Within r²SCAN+SOC, TaSnSe$_2$ in P6$_3$/mmc is found to have an E$_{form}$ of -0.7 eV per atom.
Within r2SCAN meta-GGA, La$_4$RhSn$_8$ in Pmm2 is found to have a ρλ along the worst axis of 82.9 ×10⁻¹⁶ Ω m².
Be$_4$B$_6$O$_{12}$S in I$\bar{4}$3m was studied in r2SCAN meta-GGA, where its avg. Bader charge (Be) equals 1.75 e, its avg. Bader charge (B) equals 2.44 e, its avg. Bader charge (O) equals -1.67 e and its avg. Bader charge (S) equals -1.64 e.
Within HSE06 hybrid DFT, Si$_{\mathrm{Al}}$ in non-crystalline LaAlO$_3$ (mean over sites) (remark: this method failed its lab check; a learned potential made the glass) is found to have a transition level ε(1+/1-) measured from the VBM of 4.60 eV and a transition level ε(1+/1-) measured down from the CBM of 0.67 eV.
Within r²SCAN+U, Li$_2$Fe$_2$NpO$_6$ in C2/m is found to have a 2p orbital population per O atom (occupied states) of 4.9 and a centroid of the occupied O 2p PDOS (E$_{VBM}$ = 0) of -3.82 eV.
Within r2SCAN meta-GGA, Zr$_6$SnSi$_2$ in P$\bar{6}$ is found to have a ρ$_{calc}$ of 6.39 g/cm³, an energy above the convex hull of competing phases of 31 meV atom⁻¹, a cohesion energy of 5.91 eV per atom and a density of states at the Fermi level of 0.41 per eV per atom.
Within r²SCAN with spin–orbit coupling, K$_5$Tl(CO$_3$)Se$_3$ in P$\bar{1}$ is found to have a valence-band spin-splitting energy of 0.00 meV, a valence-band spin-splitting coefficient α of 0.00 eV Å, a CB spin splitting of 0.00 meV and a conduction-band spin-splitting coefficient α of 0.00 eV Å.
RbBeScTe$_3$ in Cmcm was studied in r²SCAN+rVV10, where its energy above hull (E$_{hull}$) equals 6 meV atom⁻¹, its cohesion energy equals 3.87 eV per atom, its ρ$_{calc}$ equals 4.72 g/cm³ and its E$_{form}$ (SOC) equals -1.122 eV per atom.
Within r²SCAN+U, MnTaMoO$_6$ in P4$_2$nm is found to have a separation of the two highest valence bands in the VBM spin channel of 0.23 eV.
Hf$_2$ZrAs in Cmcm was studied in r2SCAN meta-GGA, where its N(E$_F$) equals 0.56 per eV per atom.
HfMnSi in Pnma was studied in r2SCAN meta-GGA (remark: may be too low, without LO-TO splitting), where its maximum phonon frequency equals 400 cm-1.
quartz-type boron phosphate in P3$_1$21 was studied in GW (G0W0@r²SCAN), where its calculated VBM–CBM gap equals 11.0 eV.
Ba$_6$Sr$_3$Mg in P2$_1$/m was studied in r2SCAN meta-GGA, where its 5p orbital population per Ba atom (occupied states) equals 6.0 and its occupied Ba 5p band center relative to the Fermi level equals -14.63 eV.
Within r²SCAN+rVV10 shifted to the HSE06 gap, FrAuSe$_2$ in P4/mbm is found to have a calculated optical absorption onset relative to E$_g$ of 0.49 eV, an optical absorption edge at 10 μm⁻¹ (direct transitions only) of 2.50 eV, an absorption coefficient at 589 nm from direct transitions of 1.2 per μm and a η$_{max}$ of an ideal 0.5 μm thick solar cell (direct transitions only) of 15.0 %.
S vacancy in Zn2OS in I-42d was studied in r²SCAN with HSE06 band edges (remark: further charges may be stable), where its PL FWHM (300 K, hole capture, initial charge 0) equals 0.56 eV.
Within r²SCAN+rVV10, MgCO$_3$(10$\bar{1}$4) (calcite structure) covered by Ni(111) (remark: this method failed a lab check: a work of adhesion's change between two substrates) is found to have a work of separation of 0.64 J/m², an interfacial work of adhesion (bounded above by 2γ of the metal) of 0.64 J/m² and a contact angle of 138 degrees.
Within r2SCAN meta-GGA, neutral Sr$_{\mathrm{i}}$ in Sr$_5$Pd$_2$Ag in Fmmm (32-atom cell) is found to have a maximum atomic displacement in the host lattice of 0.739 Å.
CaAu$_2$GeSe$_4$ in I222 was studied in HSE06 with spin–orbit coupling, where its thermopower S (undoped, T = 900 K) equals -153 uV/K.
Within r2SCAN meta-GGA, ScHf3P4 in P2/c is found to have an avg. Bader charge (Sc) of 1.64 e, an avg. Bader charge (Hf) of 1.83 e and an avg. Bader charge (P) of -1.78 e.
GdMgIn in P$\bar{6}$2m was studied in r2SCAN meta-GGA (remark: metallic, and in good metals electrons carry most of the heat), where its K/μ equals 1.35, its compressional wave velocity equals 4.19 km/s, its speed of sound (transverse waves) equals 2.56 km/s, its mean sound speed equals 2.83 km/s, its Debye temperature equals 284 K and its minimum lattice thermal conductivity κ$_{min}$ equals 0.59 W m-1 K-1.
Ni$_3$In in Pmmn was studied in r2SCAN meta-GGA, where its electric field gradient V$_{zz}$ at In equals -2.26 ×10²¹ V/m², its In-site field-gradient asymmetry parameter equals 0.57, its unsigned quadrupole coupling constant (QCC) of In equals 42.2 MHz and its highest zero-field quadrupole resonance frequency of the In nuclei equals 6.85 MHz.
Within r2SCAN meta-GGA, La3RuPt2Sn3 in P-62m is found to have an interband part of Im ε(ω) at a photon energy of 0.5 eV of 33, an interband part of Im ε(ω) at a photon energy of 0.75 eV of 19, an interband part of Im ε(ω) at a photon energy of 1 eV of 18, an interband part of Im ε(ω) at a photon energy of 1.25 eV of 19, an interband part of Im ε(ω) at a photon energy of 1.5 eV of 21 and an interband part of Im ε(ω) at a photon energy of 2 eV of 17.
amorphous Si75Al25 oxynitride with 49% N was studied in r²SCAN+rVV10 (remark: a learned potential made the glass; this method failed its lab check; its conductivities tend to be low), where its k$_{AF}$ (T = 600 K) equals 1.50 W m-1 K-1.
Within r2SCAN meta-GGA, Sr2MgZn7 in P-4m2 is found to have an electron-phonon resistivity at 300 K of 21 micro-ohm cm.
Within r2SCAN meta-GGA, Sc$_2$Pd$_5$Au in Pbam (remark: metallic, and in good metals electrons carry most of the heat) is found to have a K/μ of 2.16, a compressional wave velocity of 4.94 km/s, a speed of sound (transverse waves) of 2.64 km/s, a mean sound speed of 2.95 km/s, a Debye temperature of 349 K and a minimum lattice thermal conductivity κ$_{min}$ of 0.90 W m-1 K-1.
Within r2SCAN meta-GGA, MgTiPtGa in F$\bar{4}$3m is found to have a 3d orbital population per Ti atom (occupied states) of 3.0, an occupied Ti 3d band center relative to the Fermi level of -2.37 eV, a 5d orbital population per Pt atom (occupied states) of 9.1, an occupied Pt 5d band center relative to the Fermi level of -4.11 eV, a 4s orbital population per Ga atom (occupied states) of 1.4 and an occupied Ga 4s band center relative to the Fermi level of -7.17 eV.
Within HSE06 hybrid DFT, Lu3N2 in P-3m1 (on the lattice of Sc3N2) is found to have a calculated VBM–CBM gap of 0.0 eV.
nickel disulfide in P$\bar{3}$m1 was studied in HSE06 hybrid DFT, where its calculated VBM–CBM gap equals 0.0 eV. When NiS2 (vaesite, Pa-3) is measured, the band gap is 0.3 eV (300 K, approximate value).
C$_6$H$_4$CuN$_6$O$_4$ in C2/m was studied in HSE06 hybrid DFT, where its maximum absolute site-projected moment within Cu spheres equals 0.72 Bohr magnetons.
Within HSE06 hybrid DFT, tetramanganese nitride in Pm$\bar{3}$m (-0.8% uniaxial strain along [111]) (remark: doubtful) is found to have an average volume per atom of 13 A^3/atom. Experimentally, unstrained Mn4N (Pm-3m) has a volume of 11.57 Å³/atom (diffraction).
Within r2SCAN meta-GGA, a self-trapped electron in La2Cu2O2TeS in P4mm (remark: no self-trapped carrier was found) is found to have an E$_{ST}$ of 0.00 eV.
Within r²SCAN+rVV10, Zr$_3$NbTe$_8$ in R$\bar{3}$m is found to have an unscreened Drude plasma energy of 2.38 eV, an unscreened plasma energy (minimum over polarisation directions) of 0.85 eV, a lowest plasmon energy of 17.10 eV, a solar absorptance α$_s$ (opaque) of 59 %, a visible light transmission (VLT) through a 10 nm film of 61 % and a bandwidth of hyperbolic dispersion of 0.34 eV.